Experiment gives CuAl (C2/m) a volume of 14.03 Å³/atom (diffraction).
Task: estimate the EAM (force field) result for CuAl in P6/mmm.
Answer: atomic volume 16.7 Å³/atom

Task: estimate the r2SCAN+rVV10 result for TlV₃O₆(SeO₃)₂ in P6₃.
Answer: zz component of the Tl electric-field-gradient tensor in its principal axis system 3.19 ×10²¹ V/m², asymmetry parameter η of the Tl EFG tensor 0.00, zz component of the V electric-field-gradient tensor in its principal axis system -5.70 ×10²¹ V/m², asymmetry parameter η of the V EFG tensor 0.71, absolute value of eQV_zz/h at the vanadium nucleus 7.16 MHz and V NQR frequency ν_NQR (highest line) 1.45 MHz

Q: What does DD-RSH-CAM give for Pb₃Nb₂O₈ in R3̄m (on the lattice of Ba3Nb2O8)?
A: The computed minimum vertical band gap is 5.254 eV.

Q: What does r²SCAN give for MnRh₅S₈ in F4̄3m?
A: The average partial charge on manganese by Bader partitioning is 1.19 e, the average partial charge on rhodium by Bader partitioning is 0.59 e and the average partial charge on sulfur by Bader partitioning is -0.52 e.

Q: What does r²SCAN give for Ca₄Zn₃F₁₄ in P6̄2m (remark: has imaginary modes)?
A: The largest ωLO among the polar modes is 544 1/cm.

Task: estimate the r2SCAN+U result for Tl₂BaWF₈ in P1̄.
Answer: average partial charge on thallium by Bader partitioning 0.88 e, average partial charge on barium by Bader partitioning 1.74 e, average partial charge on tungsten by Bader partitioning 2.74 e and average partial charge on fluorine by Bader partitioning -0.78 e

Q: What does r2SCAN+rVV10 give for NaCuCl₄ in P2₁/c?
A: The mh at 4° to [100] is 2.4 m_0, the hole effective mass at 4° from the c* axis is 4.4 m_0 and the hole eff. mass (b direction) is 5.1 m_0.

Task: estimate the r²SCAN result for Ge₂OsSi₂₁O₄₈ in C2.
Answer: atomic volume 12.9 Å³/atom

Q: What does r2SCAN with HSE06 band edges give for interstitial Ti (Tiᵢ) in Ti₃O₃N₂ in Cmcm (remark: further charges may be stable)?
A: The (4+/3+) level relative to the valence band maximum is 1.84 eV, the (4+/3+) level's depth below the conduction band minimum is 0.89 eV and the (3+/2+) level relative to the valence band maximum is 2.07 eV.

Task: estimate the r2SCAN+U result for brownmillerite Sr₂Mn₂O₅ in Ima2.
Answer: DOS effective mass md* of the conduction band 1.9 m_0, Nc at 300 K 6.6e+19 cm⁻³, separation between the lowest conduction band and the next one of the same spin 0.10 eV, absolute energy difference between the majority- and minority-spin conduction band edges 0.13 eV, hole effective mass mp* 2.3 m_0 and hole DOS effective mass 1.8 m_0

Task: estimate the r2SCAN+rVV10 with HSE06 band edges result for a F4̄3m NiMnSb(100) contact to Ia3̄ AgSbF₆(100) (remark: this method failed a lab check: a barrier's change between two metals on one substrate).
Answer: barrier height ΦBn 0.29 eV and barrier height ΦBp 3.05 eV

Task: estimate the r2SCAN+U and HSE06 result for Co3Sb4O6F6 in R3 (remark: signs depend on the cell's orientation).
Answer: piezoelectric constant e11 0.10 C/m², piezoelectric constant e14 -0.06 C/m², piezoelectric constant e15 -0.32 C/m², piezoelectric constant e22 0.44 C/m², piezoelectric constant e31 -0.23 C/m² and piezoelectric constant e33 0.50 C/m²

Q: What does r2SCAN+U give for Mg₆ZnVO₈ in P4/mmm?
A: The zinc 3d occupation number per atom is 9.9, the band center ε_3d − E_VBM of occupied Zn states is -7.22 eV, the vanadium 3d occupation number per atom is 3.6, the band center ε_3d − E_VBM of occupied V states is -1.31 eV, the oxygen 2p occupation number per atom is 5.5 and the band center ε_2p − E_VBM of occupied O states is -5.29 eV.

Q: What does r²SCAN give for ZnAl2Se4 in Fd-3m?
A: The one-dimensional rms displacement of Zn atoms at 298 K is 0.099 Å, the one-dimensional rms displacement of Al atoms at 298 K is 0.095 Å and the one-dimensional rms displacement of Se atoms at 298 K is 0.083 Å.

Task: estimate the r²SCAN result for Cr2C in I4/mcm (on the lattice of Cr2B).
Answer: optical reflectivity at a wavelength of 589 nm 64.41 %, refractive index at 589 nm 3.189, imaginary part of the refractive index at 589 nm 4.277, refractive index at 193 nm 2.159 and imaginary part of the refractive index at 193 nm 3.053

Q: What does r2SCAN+rVV10 give for Cs₂PaBr₅Cl in I4mm?
A: The electron mass m* in the basal (ab) plane is 6.5 m_0 and the electron effective mass along [001] is 13 m_0.

Task: estimate the r²SCAN result for Co₁₄NiPd in Amm2.
Answer: formation enthalpy 0.04 eV atom⁻¹

Task: estimate the HSE06 result for a neutral Tl-on-K antisite in KTl2TaSe4 in I-42m (32-atom cell, from the pure elements) (remark: doubtful: it includes the strain energy of another functional's geometry).
Answer: defect formation enthalpy ΔHf 1.53 eV

Task: estimate the the Hubbard-I limit (on PBEsol, with multiplets scaled to measurement) result for Cs₃Eu₂Cl₉ in P3̄m1.
Answer: CT energy (filled bands → 4f) 2.38 eV and Ln valence from DFT+Hubbard-I 3

Q: What does r2SCAN+rVV10 give for LiBaSbSe3 in Pbam?
A: The band center ε_4p − E_VBM of occupied Se states is -1.63 eV.

Task: estimate the r²SCAN result for MnPd4Al5 in P4/mmm.
Answer: Bader volume averaged over Mn sites 16.2 Å³, Bader volume averaged over Pd sites 21.7 Å³ and Bader volume averaged over Al sites 7.8 Å³

Task: estimate the r²SCAN result for Sr₂Ir₂Al in C2/c.
Answer: imaginary part of the dielectric constant due to interband transitions at 0.5 eV 30, imaginary part of the dielectric constant due to interband transitions at 0.75 eV 24, imaginary part of the dielectric constant due to interband transitions at 1 eV 22, imaginary part of the dielectric constant due to interband transitions at 1.25 eV 17, imaginary part of the dielectric constant due to interband transitions at 1.5 eV 17 and imaginary part of the dielectric constant due to interband transitions at 2 eV 15

Task: estimate the r²SCAN result for NdPd2Ge in Pnma.
Answer: reflectance (λ = 450 nm) 45 %, reflectance (λ = 550 nm) 55 %, reflectance (λ = 633 nm) 56 % and reflectance (λ = 650 nm) 56 %

Q: What does rev-vdW-DF2 give for Sb₆SeS₅ in P1?
A: The density ρ is 5.021 g/cm3, the average nearest-neighbour interatomic distance is 2.585 Å, the unit cell dimension a is 5.577 Å, the lattice constant b is 7.443 Å, the c is 8.662 Å and the average distance between Se and its 2 nearest neighbours is 2.712 Å.

Q: What does r2SCAN+rVV10 give for Cs₃BiU₂S₉ in P3̄m1?
A: The cohesive energy of the solid is 4.28 eV atom⁻¹, the density ρ is 5.29 g/cm3 and the formation enthalpy with spin-orbit coupling is -1.302 eV atom⁻¹.

Q: What does r2SCAN+rVV10 give for HfSeS in P2₁/m?
A: The hull distance is 2 meV/atom, the cohesive energy of the solid is 5.83 eV atom⁻¹, the density ρ is 6.69 g/cm3 and the formation enthalpy with spin-orbit coupling is -1.672 eV atom⁻¹.

Q: What does r²SCAN give for MnRuSi in Pnma?
A: The bulk modulus B0 is 159 GPa.

Q: What does vdW-DF3-opt2 give for BaCaZnBi₂ in Cmc2₁ (+1.5% biaxial strain in the (001) plane)?
A: The energy relative to the unstrained structure is 3.171 meV/atom and the ⟨σ∥⟩ (tension positive) is 1.261 GPa.

Q: What does r²SCAN give for BaNiAl₄ in Pmma?
A: The Re(ε) at 633 nm is 3.4 and the imaginary part of the relative permittivity at 633 nm is 21.

Task: estimate the r²SCAN result for antiperovskite Y3TlC in Pm-3m.
Answer: reflectance (λ = 450 nm) 48 %, reflectance (λ = 550 nm) 43 %, reflectance (λ = 633 nm) 46 % and reflectance (λ = 650 nm) 47 %

Q: What does r²SCAN give for Mg₂PbSe₂S in C2/m?
A: The atomic volume is 22.4 Å³/atom.

Task: estimate the r²SCAN result for Sc₂NSe in R3̄m.
Answer: modulus of rigidity (G) 94 GPa and E-modulus 228 GPa